Q: What does r2SCAN+rVV10, harmonic give for AlGaSbAs [R3m, #160]?
A: The max. phonon freq. (r2SCAN) is 374 cm^-1, the r2SCAN vibrational entropy at 298 K is 131.2 J/(mol K), the largest-magnitude imaginary frequency in the r2SCAN phonon spectrum (shown as negative, 0 if none) is 0 cm^-1, the RMS displacement of Sb along one axis at 0 K (r2SCAN) is 0.0389 Å, the r2SCAN Sb-projected mean phonon frequency ⟨ω⟩ is 129 cm^-1 and the Sb-sublattice mean force constant at the r2SCAN level is 171 N/m.

Task: estimate the r2SCAN+rVV10, harmonic result for Th$_{3}$Sb$_{2}$As$_{2}$ [I2$_{1}$3, #199].
Answer: max. phonon freq. (r2SCAN) 175 cm^-1, r2SCAN vibrational entropy at 298 K 290.5 J/(mol K), largest-magnitude imaginary frequency in the r2SCAN phonon spectrum (shown as negative, 0 if none) 0 cm^-1, RMS displacement of Sb along one axis at 0 K (r2SCAN) 0.0349 Å, r2SCAN Sb-projected mean phonon frequency ⟨ω⟩ 128 cm^-1 and Sb-sublattice mean force constant at the r2SCAN level 126 N/m

Q: What does r2SCAN+rVV10, harmonic give for BaAg4Te3 [P4/mmm]?
A: The max. phonon freq. (r2SCAN) is 145 cm^-1, the r2SCAN vibrational entropy at 298 K is 430.4 J/(mol K), the largest-magnitude imaginary frequency in the r2SCAN phonon spectrum (shown as negative, 0 if none) is 0 cm^-1, the RMS displacement of Te along one axis at 0 K (r2SCAN) is 0.0455 Å, the r2SCAN Te-projected mean phonon frequency ⟨ω⟩ is 95 cm^-1 and the Te-sublattice mean force constant at the r2SCAN level is 80 N/m.

Experimentally, ZnTe (F-43m) has a standard entropy of 78.2 J/(mol K) (298 K).
Q: What does r2SCAN+rVV10, harmonic give for ZnTe?
A: The max. phonon freq. (r2SCAN) is 208 cm^-1, the r2SCAN vibrational entropy at 298 K is 81.2 J/(mol K), the largest-magnitude imaginary frequency in the r2SCAN phonon spectrum (shown as negative, 0 if none) is 0 cm^-1, the RMS displacement of Te along one axis at 0 K (r2SCAN) is 0.0391 Å, the r2SCAN Te-projected mean phonon frequency ⟨ω⟩ is 117 cm^-1 and the Te-sublattice mean force constant at the r2SCAN level is 127 N/m.

Q: What does r2SCAN+rVV10, harmonic give for Cd3ZnTe4 [P-43m]?
A: The max. phonon freq. (r2SCAN) is 182 cm^-1, the r2SCAN vibrational entropy at 298 K is 367.2 J/(mol K), the largest-magnitude imaginary frequency in the r2SCAN phonon spectrum (shown as negative, 0 if none) is 0 cm^-1, the RMS displacement of Te along one axis at 0 K (r2SCAN) is 0.0419 Å, the r2SCAN Te-projected mean phonon frequency ⟨ω⟩ is 110 cm^-1 and the Te-sublattice mean force constant at the r2SCAN level is 110 N/m.

Task: estimate the r2SCAN+rVV10, harmonic result for Ag2GeTe3 [Imm2].
Answer: max. phonon freq. (r2SCAN) 238 cm^-1, r2SCAN vibrational entropy at 298 K 282.6 J/(mol K), largest-magnitude imaginary frequency in the r2SCAN phonon spectrum (shown as negative, 0 if none) 0 cm^-1, RMS displacement of Ag along one axis at 0 K (r2SCAN) 0.0545 Å, r2SCAN Ag-projected mean phonon frequency ⟨ω⟩ 83 cm^-1 and Ag-sublattice mean force constant at the r2SCAN level 58 N/m

Task: estimate the r2SCAN+rVV10, harmonic result for InGeTe [P3m1].
Answer: max. phonon freq. (r2SCAN) 138 cm^-1, r2SCAN vibrational entropy at 298 K 149.1 J/(mol K), largest-magnitude imaginary frequency in the r2SCAN phonon spectrum (shown as negative, 0 if none) 0 cm^-1, RMS displacement of Te along one axis at 0 K (r2SCAN) 0.0439 Å, r2SCAN Te-projected mean phonon frequency ⟨ω⟩ 81 cm^-1 and Te-sublattice mean force constant at the r2SCAN level 54 N/m

Q: What does r2SCAN+rVV10, harmonic give for ordered OsTe$_{0.75}$Se$_{1.25}$ [P1, #1]?
A: The max. phonon freq. (r2SCAN) is 257 cm^-1, the r2SCAN vibrational entropy at 298 K is 90.6 J/(mol K), the largest-magnitude imaginary frequency in the r2SCAN phonon spectrum (shown as negative, 0 if none) is 0 cm^-1, the RMS displacement of Te along one axis at 0 K (r2SCAN) is 0.0289 Å, the r2SCAN Te-projected mean phonon frequency ⟨ω⟩ is 180 cm^-1 and the Te-sublattice mean force constant at the r2SCAN level is 266 N/m.

Task: estimate the r2SCAN+rVV10, harmonic result for Zn$_{2}$Ag$_{4}$Sc$_{3}$ [Cccm, #66].
Answer: max. phonon freq. (r2SCAN) 267 cm^-1, r2SCAN vibrational entropy at 298 K 351.0 J/(mol K), largest-magnitude imaginary frequency in the r2SCAN phonon spectrum (shown as negative, 0 if none) 0 cm^-1, RMS displacement of Zn along one axis at 0 K (r2SCAN+rVV10) 0.05 Å, r2SCAN Zn-projected mean phonon frequency ⟨ω⟩ 136 cm^-1 and Zn-sublattice mean force constant at the r2SCAN level 86 N/m

Q: What does r2SCAN+rVV10, harmonic give for ZnLa$_{4}$Te$_{3}$ [Cmmm, #65]?
A: The max. phonon freq. (r2SCAN) is 159 cm^-1, the r2SCAN vibrational entropy at 298 K is 355.2 J/(mol K), the largest-magnitude imaginary frequency in the r2SCAN phonon spectrum (shown as negative, 0 if none) is 0 cm^-1, the RMS displacement of Zn along one axis at 0 K (r2SCAN+rVV10) is 0.0506 Å, the r2SCAN Zn-projected mean phonon frequency ⟨ω⟩ is 111 cm^-1 and the Zn-sublattice mean force constant at the r2SCAN level is 50 N/m.

Task: estimate the r2SCAN+rVV10, harmonic result for SnHgCu$_{2}$Te$_{3}$S [Cm, #8].
Answer: max. phonon freq. (r2SCAN) 302 cm^-1, r2SCAN vibrational entropy at 298 K 343.2 J/(mol K), largest-magnitude imaginary frequency in the r2SCAN phonon spectrum (shown as negative, 0 if none) 0 cm^-1, RMS displacement of Te along one axis at 0 K (r2SCAN) 0.0404 Å, r2SCAN Te-projected mean phonon frequency ⟨ω⟩ 114 cm^-1 and Te-sublattice mean force constant at the r2SCAN level 117 N/m

Task: estimate the r2SCAN+rVV10, harmonic result for Tm2Te3 [Fddd].
Answer: max. phonon freq. (r2SCAN) 172 cm^-1, r2SCAN vibrational entropy at 298 K 226.5 J/(mol K), largest-magnitude imaginary frequency in the r2SCAN phonon spectrum (shown as negative, 0 if none) 0 cm^-1, RMS displacement of Te along one axis at 0 K (r2SCAN) 0.0388 Å, r2SCAN Te-projected mean phonon frequency ⟨ω⟩ 105 cm^-1 and Te-sublattice mean force constant at the r2SCAN level 92 N/m

Task: estimate the r2SCAN+rVV10, harmonic result for melilite-type ZnSr$_{2}$Ge$_{2}$OS$_{6}$.
Answer: max. phonon freq. (r2SCAN) 703 cm^-1, r2SCAN vibrational entropy at 298 K 349 J/(mol K), largest-magnitude imaginary frequency in the r2SCAN phonon spectrum (shown as negative, 0 if none) 0 cm^-1, RMS displacement of Ge along one axis at 0 K (r2SCAN) 0.04 Å, r2SCAN Ge-projected mean phonon frequency ⟨ω⟩ 232 cm^-1 and Ge-sublattice mean force constant at the r2SCAN level 321 N/m

In experiments on Zn2Te3O8 (C2/c), the standard entropy is 299.3 J/(mol K) (powder, 298.15 K, relaxation calorimetry).
Task: estimate the r2SCAN+rVV10, harmonic result for zincospiroffite (Zn$_{2}$Te$_{3}$O$_{8}$).
Answer: max. phonon freq. (r2SCAN) 764 cm^-1, r2SCAN vibrational entropy at 298 K 296 J/(mol K), largest-magnitude imaginary frequency in the r2SCAN phonon spectrum (shown as negative, 0 if none) 0 cm^-1, r2SCAN Te-projected mean phonon frequency ⟨ω⟩ 183 cm^-1 and Te-sublattice mean force constant at the r2SCAN level 434 N/m

Q: What does r2SCAN+rVV10, harmonic give for Y2SnSe [I41/amd]?
A: The max. phonon freq. (r2SCAN) is 197 cm^-1, the r2SCAN vibrational entropy at 298 K is 152.0 J/(mol K), the largest-magnitude imaginary frequency in the r2SCAN phonon spectrum (shown as negative, 0 if none) is 0 cm^-1, the RMS displacement of Sn along one axis at 0 K (r2SCAN) is 0.0361 Å, the r2SCAN Sn-projected mean phonon frequency ⟨ω⟩ is 129 cm^-1 and the Sn-sublattice mean force constant at the r2SCAN level is 132 N/m.

Task: estimate the r2SCAN+rVV10, harmonic result for ordered InSb$_{0.5}$As$_{0.5}$ [P-4m2, #115].
Answer: max. phonon freq. (r2SCAN) 212 cm^-1, r2SCAN vibrational entropy at 298 K 82.4 J/(mol K), largest-magnitude imaginary frequency in the r2SCAN phonon spectrum (shown as negative, 0 if none) 0 cm^-1, RMS displacement of Sb along one axis at 0 K (r2SCAN) 0.04 Å, r2SCAN Sb-projected mean phonon frequency ⟨ω⟩ 127 cm^-1 and Sb-sublattice mean force constant at the r2SCAN level 142 N/m

Task: estimate the r2SCAN+rVV10, harmonic result for La2PI2 [P-3m1].
Answer: max. phonon freq. (r2SCAN) 273 cm^-1, r2SCAN vibrational entropy at 298 K 211.5 J/(mol K) and r2SCAN+vdW most imaginary phonon frequency (negative, or 0 if there are no imaginary modes) 0 cm^-1

Q: What does r2SCAN+rVV10, harmonic give for 1T-RhTe$_{2}$?
A: The max. phonon freq. (r2SCAN) is 198 cm^-1, the r2SCAN vibrational entropy at 298 K is 119.7 J/(mol K) and the r2SCAN+vdW most imaginary phonon frequency (negative, or 0 if there are no imaginary modes) is 0 cm^-1.